Calculations on 2H-GaP (+3.6% (10$\bar{1}$0) biaxial strain) with r²SCAN yield a cell length c of 6.564 angstrom, a crystallographic density D$_x$ of 3.917 g/cm3, an average nearest-neighbor distance of 2.368 angstrom, a shortest center-to-vertex distance in the P coordination polyhedron of 2.368 angstrom, a longest P–neighbour distance in the first coordination sphere of 2.438 angstrom and an ε$_⊥$ (normal to the (10$\bar{1}$0) plane) of -1.675 %. Measurements on GaP (P63mc) find a = 3.839, c = 6.34 Å (nanostructure, powder X-ray diffraction). Measurements on unstrained GaP (cubic -43m, F-43m) find a density of 4130 kg/m³.

With HSE, we obtain for LaScInN$_3$ [Imm2] (remark: doubtful: two programs disagree under PBEsol) a cell length c of 11.33 angstrom.

With r²SCAN+D3(BJ), we obtain for In$_2$SeS [Cm] (remark: doubtful) a cell length c of 4.644 angstrom.

Calculations on NaIrF$_6$ [R$\bar{3}$] (uniaxially strained by -1.5% along [1$\bar{1}$00]) with r²SCAN (remark: doubtful: two programs disagree under PBEsol) yield a cell length c of 14.95 angstrom and a mean lateral strain ε$_{lat}$ of 0.664 %. In the lab, unstrained NaIrF6 (R-3) shows a = 5.37, c = 14.7 Å (powder XRD).

Calculations on S substituting for O in Ca2BiSbO6 [R-3] (16.7% S) with GGA-PBEsol (remark: doubtful) yield a cell length c of 14.30 angstrom.

With r²SCAN, we obtain for KRhF$_6$ [R$\bar{3}$] (-2% (10$\bar{1}$0) biaxial strain) a cell length c of 7.056 angstrom, a crystallographic density D$_x$ of 3.860 g/cm3, an average nearest-neighbor distance of 1.983 angstrom, a shortest center-to-vertex distance in the K coordination polyhedron of 2.768 angstrom, a longest K–neighbour distance in the first coordination sphere of 2.892 angstrom and an ε$_⊥$ (normal to the (10$\bar{1}$0) plane) of 1.524 %. In the lab, unstrained KRhF6 (R-3) shows c = 7.36 Å (powder XRD).

With GGA-PBEsol, we obtain for Na$_2$SnGeCl$_6$ [R3] (remark: doubtful) a cell length c of 18.71 angstrom.

Calculations on LaNiCuGa [R3m] (uniaxially strained by +3% along [1$\bar{1}$00]) with r²SCAN yield a cell length c of 14.59 angstrom, a crystallographic density D$_x$ of 7.193 g/cm3, an average nearest-neighbor distance of 2.542 angstrom, a shortest center-to-vertex distance in the Ga coordination polyhedron of 2.445 angstrom, a longest Ga–neighbour distance in the first coordination sphere of 2.596 angstrom and a mean lateral strain ε$_{lat}$ of -0.980 %.